Simulation summary

1. MnFeAs (space group F-43m, cubic): PBEsol elastic modulus C12 125.9 GPa, elastic modulus C44 77.33 GPa, largest on-site spin moment 2.377 μ_B, VRH Poisson's ratio 0.313, polycrystalline longitudinal sound velocity 5.879 km/s, shear sound speed (polycrystalline) 3.069 km/s; vs experiment: MnFeAs (P4/nmm): ordered moment = 3.6 μB (for Mn, neutron diffraction)
2. MnRu2Sb (space group Fm-3m): PBEsol elastic modulus C12 177.3 GPa, elastic modulus C44 126.2 GPa, largest on-site spin moment 3.494 μ_B, VRH Poisson's ratio 0.304, polycrystalline longitudinal sound velocity 5.814 km/s, shear sound speed (polycrystalline) 3.085 km/s; vs experiment: ordered moment = 4.4 μB (for Mn, neutron diffraction)
3. FeAg2Cu (space group P4/mmm, tetragonal): PBEsol elastic modulus C12 87.78 GPa, elastic modulus C13 119.5 GPa, elastic modulus C33 172.8 GPa, elastic modulus C44 73.16 GPa, largest on-site spin moment 2.843 μ_B, VRH Poisson's ratio 0.347